Computed values

With HSEsol, we obtain for B1 RbBr a theoretical E_gap of 5.4 eV. As measured, it has a band gap of 7.2 eV.

With LDA, we obtain for a two-dimensional crystal of MoTe₂ (biaxial in-plane strain ε = -0.5%) an electron affinity χ of 3.9 eV.

Calculations on Ti₂HO (#164) with r²SCAN yield a density of 5.03 g/cc, a signed distance to the hull of all other phases (positive above) of 77 meV atom⁻¹, a cohesive energy of 5.21 eV/atom and a density of states at the Fermi level of 0.49 per eV per atom.

With PBE, we obtain for Hf4ZrTi (P-6m2) a magnetic moment per atom of 0.0 μ_B/atom.

With LDA, we obtain for Ge(111) terminated with 2/3 CH₃ and 1/3 Cl under +1.2% strain (remark: counted from the hydrogen-terminated face) a surface stress change of 0.0599 N/m.

With PBEsol, we obtain for cubic BAs an atomic volume of 14 Å³/atom. Experiment gives it a volume of 13.63 Å³/atom (diffraction).

With PET-MAD-S 1.6+D3(BJ) (machine-learned potential), we obtain for a sheet of WMoSe2Te2 (Pmn21) (2 layers) a cleaving energy of 0.5 J m⁻².

With PBEsol, we obtain for Mg₄Ni₃AgSb₄ (#215) an atomic volume of 19 Å³/atom.

With r²SCAN, we obtain for LaRe₃CoB₄ (#2) a density of 11.68 g/cc, a signed distance to the hull of all other phases (positive above) of 43 meV atom⁻¹, a cohesive energy of 6.59 eV/atom and a density of states at the Fermi level of 0.37 per eV per atom.

With PBE, we obtain for CdZn₃O₄ (#215) (remark: doubtful: the gap is so narrow that the bands may be inverted) a direction-averaged hole mass mh (harmonic mean) of 0.197 m₀.

Calculations on Ba2NH (R-3m) with G0W0@r2SCAN yield a theoretical smallest vertical QP gap minus fundamental QP gap (G₀W₀ without e–h interaction) of 0.27 eV.

Calculations on ScGaN₂ (#166) (under biaxial strain of -0.5% in the (0001) plane) with PBEsol yield an incompressibility of 227 GPa.